First-principles data

compound  space group  theory  result  experiment
LaGa$_2$AlS$_6$  #15  r2SCAN meta-GGA  ∂E$_g$/∂p 13.2 meV/GPa; calculated volume deformation potential of the band gap a$_V$ -0.55 eV; bulk modulus (K) 41.6 GPa  -
gallium orthophosphate  #9  r2SCAN meta-GGA  ∂E$_g$/∂p 30.6 meV/GPa; calculated volume deformation potential of the band gap a$_V$ -1.00 eV; bulk modulus (K) 32.7 GPa  -
ordered Sr$_{1.5}$Ca$_{0.5}$MnO$_4$  #99  r²SCAN+U  ∂E$_g$/∂p 30.6 meV/GPa; calculated volume deformation potential of the band gap a$_V$ -4.34 eV; calculated a$_V$ (lowest direct gap) -4.34 eV; logarithmic volume derivative of the magnetic moment 0.41; bulk modulus (K) 142 GPa  -
MnSc2TiO6  R3  r²SCAN+U  ∂E$_g$/∂p -24.0 meV/GPa; calculated volume deformation potential of the band gap a$_V$ 4.21 eV; calculated a$_V$ (lowest direct gap) 4.24 eV; logarithmic volume derivative of the magnetic moment 0.08; bulk modulus (K) 175 GPa  -
In$_2$SiS$_3$  #2  r²SCAN+rVV10  ∂E$_g$/∂p -162 meV/GPa; calculated volume deformation potential of the band gap a$_V$ 2.92 eV; calculated a$_V$ (lowest direct gap) 2.24 eV; bulk modulus (K) 18.0 GPa  -
CsBeAsO4  Pna21  r2SCAN meta-GGA  ∂E$_g$/∂p 64.8 meV/GPa; calculated volume deformation potential of the band gap a$_V$ -3.55 eV; calculated a$_V$ (lowest direct gap) -3.55 eV; bulk modulus (K) 54.8 GPa  -
Na2CO3  P63/mmc  r2SCAN meta-GGA  ∂E$_g$/∂p 92.0 meV/GPa; calculated volume deformation potential of the band gap a$_V$ -4.17 eV; calculated a$_V$ (lowest direct gap) -4.17 eV; bulk modulus (K) 45.3 GPa  Na2CO3 (C2/m): bulk modulus 41 GPa (single crystal, 295 K, single-crystal X-ray diffraction in a diamond anvil cell)
potassium pyruvate  #14  r²SCAN+rVV10  ∂E$_g$/∂p -83.7 meV/GPa; calculated volume deformation potential of the band gap a$_V$ 1.19 eV; calculated a$_V$ (lowest direct gap) 0.56 eV; bulk modulus (K) 14.2 GPa  -
K$_2$NiAs$_2$  #63  r²SCAN+rVV10  ∂E$_g$/∂p 18.8 meV/GPa; calculated volume deformation potential of the band gap a$_V$ -0.50 eV; calculated a$_V$ (lowest direct gap) -0.53 eV; bulk modulus (K) 26.4 GPa  -
Bi2ZnSe4  C2/m  r²SCAN+rVV10  ∂E$_g$/∂p -49.6 meV/GPa; calculated volume deformation potential of the band gap a$_V$ 1.80 eV; calculated a$_V$ (lowest direct gap) 2.15 eV; bulk modulus (K) 36.2 GPa  -
Cu$_2$CdSiSe$_2$S$_2$  #42  r2SCAN meta-GGA  ∂E$_g$/∂p 58.5 meV/GPa; calculated volume deformation potential of the band gap a$_V$ -4.29 eV; calculated a$_V$ (lowest direct gap) -4.29 eV; bulk modulus (K) 73.4 GPa  -
potassium strontium vanadate  #19  r2SCAN meta-GGA  ∂E$_g$/∂p 10.5 meV/GPa; calculated volume deformation potential of the band gap a$_V$ -0.67 eV; calculated a$_V$ (lowest direct gap) -0.63 eV; bulk modulus (K) 63.6 GPa  -
titanium disulfate  #146  r2SCAN meta-GGA  ∂E$_g$/∂p 45.5 meV/GPa; calculated volume deformation potential of the band gap a$_V$ -2.12 eV; calculated a$_V$ (lowest direct gap) -2.27 eV; bulk modulus (K) 46.5 GPa  -
CsBeF$_3$  #62  r2SCAN meta-GGA  ∂E$_g$/∂p 259 meV/GPa; calculated volume deformation potential of the band gap a$_V$ -4.71 eV; calculated a$_V$ (lowest direct gap) -5.36 eV; bulk modulus (K) 18.2 GPa  -
ThRhSb  F-43m  r²SCAN+rVV10  ∂E$_g$/∂p 4.0 meV/GPa; calculated volume deformation potential of the band gap a$_V$ -0.49 eV; calculated a$_V$ (lowest direct gap) -0.71 eV; bulk modulus (K) 124 GPa  -
4H-SiC  P63mc  r2SCAN meta-GGA  ∂E$_g$/∂p 2.0 meV/GPa; calculated volume deformation potential of the band gap a$_V$ -0.46 eV; calculated a$_V$ (lowest direct gap) -0.71 eV; bulk modulus (K) 228 GPa  bulk modulus 220 GPa (4H, 300 K, adiabatic, from measured elastic constants); SiC (4H, P63mc): pressure slope of the gap 2.7 meV/GPa (7 K, indirect, N-doped, up to 5 GPa)
CoPS  Pmn21  r2SCAN meta-GGA  ∂E$_g$/∂p 4.8 meV/GPa; calculated volume deformation potential of the band gap a$_V$ -0.75 eV; calculated a$_V$ (lowest direct gap) -0.08 eV; bulk modulus (K) 158 GPa  -
yttrium sulfide fluoride  #166  r2SCAN meta-GGA  ∂E$_g$/∂p -20.2 meV/GPa; calculated volume deformation potential of the band gap a$_V$ 1.67 eV; calculated a$_V$ (lowest direct gap) 1.45 eV; bulk modulus (K) 82.5 GPa  -
Rb$_2$ThCl$_8$  #12  r²SCAN+rVV10  ∂E$_g$/∂p -297 meV/GPa; calculated volume deformation potential of the band gap a$_V$ 1.33 eV; calculated a$_V$ (lowest direct gap) 1.33 eV; bulk modulus (K) 4.5 GPa  -
Na2FeO4  Cmcm  r²SCAN+U  ∂E$_g$/∂p -0.5 meV/GPa; calculated volume deformation potential of the band gap a$_V$ 0.02 eV; calculated a$_V$ (lowest direct gap) -0.12 eV; logarithmic volume derivative of the magnetic moment 0.11; bulk modulus (K) 44.0 GPa  -
niobium oxide diiodide  #5  r²SCAN+rVV10  ∂E$_g$/∂p -54.4 meV/GPa; calculated volume deformation potential of the band gap a$_V$ 1.30 eV; calculated a$_V$ (lowest direct gap) 1.31 eV; bulk modulus (K) 23.9 GPa  -
In$_3$Ga$_2$F$_9$  #167  r2SCAN meta-GGA  ∂E$_g$/∂p -82.0 meV/GPa; calculated volume deformation potential of the band gap a$_V$ 1.14 eV; calculated a$_V$ (lowest direct gap) 1.48 eV; bulk modulus (K) 13.9 GPa  -
C$_{18}$H$_{14}$N$_4$  #2  r²SCAN+rVV10  ∂E$_g$/∂p -124 meV/GPa; calculated volume deformation potential of the band gap a$_V$ 1.47 eV; calculated a$_V$ (lowest direct gap) 1.14 eV; bulk modulus (K) 11.8 GPa  -
Y3ScO6  Ia-3  r2SCAN meta-GGA  ∂E$_g$/∂p 15.0 meV/GPa; calculated volume deformation potential of the band gap a$_V$ -2.30 eV; calculated a$_V$ (lowest direct gap) -2.41 eV; bulk modulus (K) 154 GPa  -
MgMnO(AsO$_4$)  #19  r²SCAN+U  ∂E$_g$/∂p 14.6 meV/GPa; calculated volume deformation potential of the band gap a$_V$ -0.81 eV; calculated a$_V$ (lowest direct gap) -0.81 eV; logarithmic volume derivative of the magnetic moment 0.09; bulk modulus (K) 55.7 GPa  -
BiRhTe  #198  r2SCAN meta-GGA  ∂E$_g$/∂p 5.4 meV/GPa; calculated volume deformation potential of the band gap a$_V$ -0.55 eV; calculated a$_V$ (lowest direct gap) -0.58 eV; bulk modulus (K) 103 GPa  -
tetragonal RDP  -  r2SCAN meta-GGA  ∂E$_g$/∂p 141 meV/GPa; calculated volume deformation potential of the band gap a$_V$ -4.45 eV; calculated a$_V$ (lowest direct gap) -4.77 eV; bulk modulus (K) 31.5 GPa  -
CaRhRuO6  P-31c  r2SCAN meta-GGA  ∂E$_g$/∂p -11.0 meV/GPa; calculated volume deformation potential of the band gap a$_V$ 1.02 eV; calculated a$_V$ (lowest direct gap) 0.83 eV; logarithmic volume derivative of the magnetic moment 0.57; bulk modulus (K) 92.8 GPa  -
C12H10AgN3O5  C2, no. 5  r²SCAN+rVV10  ∂E$_g$/∂p -125 meV/GPa; calculated volume deformation potential of the band gap a$_V$ 1.84 eV; calculated a$_V$ (lowest direct gap) 1.85 eV; bulk modulus (K) 14.8 GPa  -
Na3ZnB5O10  No. 14  r2SCAN meta-GGA  ∂E$_g$/∂p 105 meV/GPa; calculated volume deformation potential of the band gap a$_V$ -4.23 eV; calculated a$_V$ (lowest direct gap) -4.04 eV; bulk modulus (K) 40.4 GPa  -
K2HI2O6Cl  Pca21  r2SCAN meta-GGA  ∂E$_g$/∂p -52.2 meV/GPa; calculated volume deformation potential of the band gap a$_V$ 1.30 eV; calculated a$_V$ (lowest direct gap) 1.30 eV; bulk modulus (K) 24.9 GPa  -
CdBeTe2  Pmn21  r²SCAN+rVV10  ∂E$_g$/∂p -71.1 meV/GPa; calculated volume deformation potential of the band gap a$_V$ 3.48 eV; calculated a$_V$ (lowest direct gap) 3.30 eV; bulk modulus (K) 49.0 GPa  -